Calculated properties

CdTe₀.₄₃₇₅S₀.₅₆₂₅/MgTe₀.₄₃₇₅Se₀.₅₆₂₅ heterostructure on ZnTe(001) | HSE06+SOC | conduction band discontinuity ΔE_c (positive if higher in MgTe0.4375Se0.5625): 1.157 eV | valence band discontinuity ΔE_v (positive if higher in CdTe0.4375S0.5625): 0.385 eV | computed bandgap of CdTe0.4375S0.5625: 1.293 eV | computed bandgap of MgTe0.4375Se0.5625: 2.835 eV
KMnOsO6 [P312] | DFT (r2SCAN) | computed E_g (direct): 0.63 eV | computed E_gap with SO coupling: 0.48 eV
Sc₅Co₄Pd [#123], (001) biaxial strain, ε = -2% | DFT (r2SCAN) | mean density of states in a window of roughly ±0.2 eV centred on E_F: 0.368 states/eV per atom | avg. in-plane stress (+ = tension): -4.753 GPa
Sc₃Ir₂Pd [#123] | DFT (r2SCAN) | intraband plasma frequency: 4.74 eV | root-mean-square Fermi velocity: 6.24 ×10⁵ m/s | λ × ρ_0: 15.0 ×10⁻¹⁶ Ω m² | minimum plasma frequency: 3.30 eV | ħω_p (max): 6.76 eV | ρλ along the most favorable axis: 8.05 ×10⁻¹⁶ Ω m²
ordered Ta₀.₅Nb₁.₅Ru [#65] | DFT (r2SCAN) | electric field gradient (EFG) V_zz at tantalum nuclei: -21.7 ×10²¹ V/m² | (V_xx − V_yy)/V_zz at the Ta site: 0.27 | abs(C_Q) for Ta: 1663 MHz | frequency of the uppermost Ta NQR line: 354 MHz | electric field gradient (EFG) V_zz at ruthenium nuclei: 4.42 ×10²¹ V/m² | (V_xx − V_yy)/V_zz at the Ru site: 0.17
C₁₀H₆S₂ [#2] | PET-OMAD-S+D3(BJ) (machine-learned potential) | cell volume per atom: 10.5 Å3/atom; vs experiment: volume = 11.80 Å³/atom (298 K, diffraction)
TlBrCl₄ [#15] | r2SCAN+rVV10 | effective mass of electrons: 1.40 mₑ
MgZrAs [#129] | DFT (r2SCAN) | average QTAIM atomic volume of Mg: 6.9 Å^3 | average QTAIM atomic volume of Zr: 22.2 Å^3 | average QTAIM atomic volume of As: 29.0 Å^3
Ta₄Nb₅ [#164] | DFT (r2SCAN) | NN Nb–Nb separation: 2.84 Å | nearest-neighbour bond length d(Ta–Nb): 2.84 Å
Ge₂SbSe₃ [#11] | r2SCAN+rVV10 | computed energy gap: 0.00 eV
(121) orthorhombic perovskite CaIrO₃ surface | DFT (r2SCAN) | work function Φ: 5.07 eV
Mg4PdPt2Ag [R-3m], (10-11) surface, ending in half a plane of Ag over Mg | DFT (r2SCAN) | γ_surf: 1.35 J/m^2
CsSi8H [P21/m] | HSEsol | computed E_g (direct): 0.80 eV | mass density: 2.85 g/cm³ | decomposition energy (negative if stable): 47 meV atom⁻¹
Ni3Sn-type ZrNi₃ | DFT (r2SCAN) | shear modulus: 77.8 GPa | Young's modulus E: 205 GPa | Poisson coefficient: 0.32 | mass density: 8.65 g/cm³ | bulk modulus B: 188 GPa | elastic anisotropy index Aᵁ: 0.16; vs experiment: density = 8.3 g/cm³
Ag₇NiF₁₂ [#148] | hybrid DFT (HSE06) | computed energy gap: 0.00 eV
BaNi₂Pb₂O₇ [#139], fixed BaNi₂Sn₂O₇ cell | hybrid DFT (HSE06) | maximum atom-resolved spin moment: 1.750 μ_B